Within an estimate of Ce³⁺'s light (r2SCAN+U ΔSCF and a learned potential's force constants), Y2Si3O3N4 (space group P21) is found to have an estimated Stokes shift of Ce³⁺ of 0.22 eV and an estimated width of each of Ce³⁺'s two emission bands at 300 K of 200 meV. Within an estimate of Ce³⁺'s light (PBEsol ΔSCF and a learned potential's force constants), orthorhombic GdLaO3 (space group Pnma) is found to have an estimated Stokes shift of Ce³⁺ of 0.35 eV and an estimated width of each of Ce³⁺'s two emission bands at 300 K of 235 meV. monoclinic GdK3Br6 (space group P2_1/c) was studied in an estimate of Ce³⁺'s light (r2SCAN+U ΔSCF and a learned potential's force constants), where its estimated Stokes shift of Ce³⁺ equals 0.10 eV and its estimated width of each of Ce³⁺'s two emission bands at 300 K equals 120 meV. Within an estimate of Ce³⁺'s light (r2SCAN+U ΔSCF and a learned potential's force constants), orthorhombic SrSbF5 (space group Pbcm) is found to have an estimated Stokes shift of Ce³⁺ of 0.27 eV and an estimated width of each of Ce³⁺'s two emission bands at 300 K of 202 meV. Within an estimate of Ce³⁺'s light (r2SCAN+U ΔSCF and a learned potential's force constants), triclinic Ca3Ba2Si2N6 (space group P-1) is found to have an estimated Stokes shift of Ce³⁺ of 0.31 eV and an estimated width of each of Ce³⁺'s two emission bands at 300 K of 232 meV. Within an estimate of Ce³⁺'s light (r2SCAN+U ΔSCF and a learned potential's force constants), LiSrAlN2 (space group P21/c) is found to have an estimated Stokes shift of Ce³⁺ of 0.30 eV and an estimated width of each of Ce³⁺'s two emission bands at 300 K of 229 meV.